CdVI4 in C2/m, ultrathin sheet, thickness of 2 layers | HSE12s | computed band gap: 2.74 eV
Ge4SeS3 in P-1 | r2SCAN | temperature coefficient of the valence band edge at 300 K (fixed lattice): 0.06 meV/K | zero-point renormalization of the valence band maximum at fixed lattice parameters: 32 meV | VB edge energy shift ΔEv at 300 K excluding lattice expansion: 39 meV
UTlSe2Cl in P2_1/m | r2SCAN+rVV10 | b-axis electron effective mass: 3.3 m₀ | electron effective mass along a direction 3° from [101]: 13 m₀
MoNaO2 in P6_3/mmc | r2SCAN+U | modulus of rigidity (G): 48 GPa | E: 125 GPa
CuHf2Ge2 in C2/m | r2SCAN | Ge 4p orbital occupancy per atom: 3.1 | DOS-weighted average of E − EF over occupied Ge 4p states: -3.81 eV
Cu5Ta3 in P4/mmm, biaxially strained by +1.6% in the (001) plane | TASK | average DOS within approximately ±0.2 eV of the Fermi level: 0.836 states/eV per atom
GaCu2Te2S in Cc | r2SCAN | shortest Cu–S distance: 2.25 Å | shortest Ga–S distance: 2.28 Å | shortest Cu–Te distance: 2.55 Å
magnesium monoxide in Fm-3m, Ga_{Mg}-N_{O} associate | HSE06 (remark: Ga_Mg–N_O(+4) may not be converged) | (4+/2+) level relative to the valence band maximum: 0.10 eV | (4+/2+) level's depth below the conduction band minimum: 6.44 eV
amorphous In79Mg21 oxide | r2SCAN+rVV10 (remark: a learned potential made the glass) | specific mass: 6.32 g/cc
ErB2C2 in P4/mbm | r2SCAN+SOC (remark: The undoped crystal's own electrons and holes change the coefficient by 10 μV/K or more up to 10²¹ per cm³ at 300 K, up to 10²¹ at 600 K and up to 10²¹ at 900 K, and the second set's often at heavier doping and lower temperature too. Those values, of which some even have their sign reversed, hang on the overlap, and on giving electrons and holes the same relaxation time. r2SCAN can close a real gap. In the DFT code and without spin-orbit coupling, HSE06 gives these bands no gap) | intrinsic Seebeck coefficient at 300 K: -6 μV/K | intrinsic Seebeck coefficient at 600 K: -10 μV/K | intrinsic Seebeck coefficient at 900 K: -13 μV/K
antimony(III) bromide in P-1, at a pressure of 1 GPa | r2SCAN+D3(BJ) (remark: without LO-TO splitting) | maximum zone-center phonon frequency (no LO-TO splitting): 223 cm^-1
Al2Au3Sr in Pnma | r2SCAN | DOS at EF with SOC: 0.39 per eV per atom
PdNiSrO4 in Imma | r2SCAN+U shifted to the HSE06 gap | computed absorption onset energy minus bandgap: 0.73 eV | direct-transition absorption onset at α = 10 × 10⁴ cm⁻¹: 3.20 eV | linear absorption coefficient (direct transitions, 589 nm): 0.00 per μm | theoretical maximum power conversion efficiency of a 0.5 μm thick solar cell from direct absorption: 9.5 %
Cu2HgSiSe4(010) (Pmn2_1) deposited on AgCuS(100) (Cmcm) | r2SCAN+rVV10 with HSE06 band edges | valence-band offset (Cu2HgSiSe4 minus AgCuS): -0.401 eV | conduction-band offset (Cu2HgSiSe4 minus AgCuS): -0.490 eV
potassium scandium double molybdate in P-3m1 | r2SCAN | energy above the ground-state hull: 0.0 meV atom⁻¹ | cohesion energy: 5.82 eV per atom | volumetric mass density: 3.22 g/cc; vs experiment: density 3.22 g/cm³ (directly measured density)
Cu6CaGe2 in P4/mmm | PBEsol | ΔEf: -0.18 eV per atom
quartz-type BAsO4 in P3121 | r2SCAN | computed smallest direct gap: 5.29 eV
TaNdNaKO5 in P4/nmm, F_{O}, 8j site at (0.02, 0.02, 0.67), most favorable growth conditions for the defect | r2SCAN with HSE06 band edges (remark: further charges may be stable) | defect formation energy at the valence band maximum (q = +1): -3.17 eV | defect formation energy at the valence band maximum (q = 0): 1.22 eV | defect formation energy at the valence band maximum (q = -1): 6.21 eV
C5H5Cl3Ti in P2_1/m, at a pressure of 1 GPa | HSE06+D3(BJ) (remark: doubtful) | me*: 3.59 m₀
Fe9CeSi4 in I4/mcm | r2SCAN+SOC | spin magnetization μ₀M: 1.27 T; vs experiment: net moment 0.407 μB/atom (with an Fe₃Si impurity's share subtracted, at 10 K, by magnetometry in 7 T)
cobaltous oxide in R-3m | HSE06 | maximum absolute site-projected moment within Co spheres: 2.61 μB; vs experiment: CoO (rock salt, Fm-3m): ordered moment 3.8 μB (for Co)
CeKGeS4 in P2_1 | r2SCAN+rVV10 | b-axis electron effective mass: 14 m₀
PbSr2F6 in Immm, at T = 300 K | r2SCAN | lattice thermal conductivity κL: 2.8 W/m-K | lattice thermal conductivity without isotope scattering: 2.8 W/m-K | κ_lat (grain size 100 nm): 2.0 W/m-K | thermal diffusivity of the lattice: 1.2 mm²/s | constant-volume volumetric heat capacity ρc_v: 2.30 MJ/(m³ K) | anharmonic phonon linewidth as a percentage of phonon frequency (weighted by heat capacity): 4.8
Sn2OF5 in C2/m | r2SCAN | EFG tensor eigenvalue Vzz for O: -11.2 ×10²¹ V/m² | quadrupole asymmetry parameter for oxygen: 0.26 | abs(CQ) for O: 6.94 MHz | highest ν_NQR(O): 2.06 MHz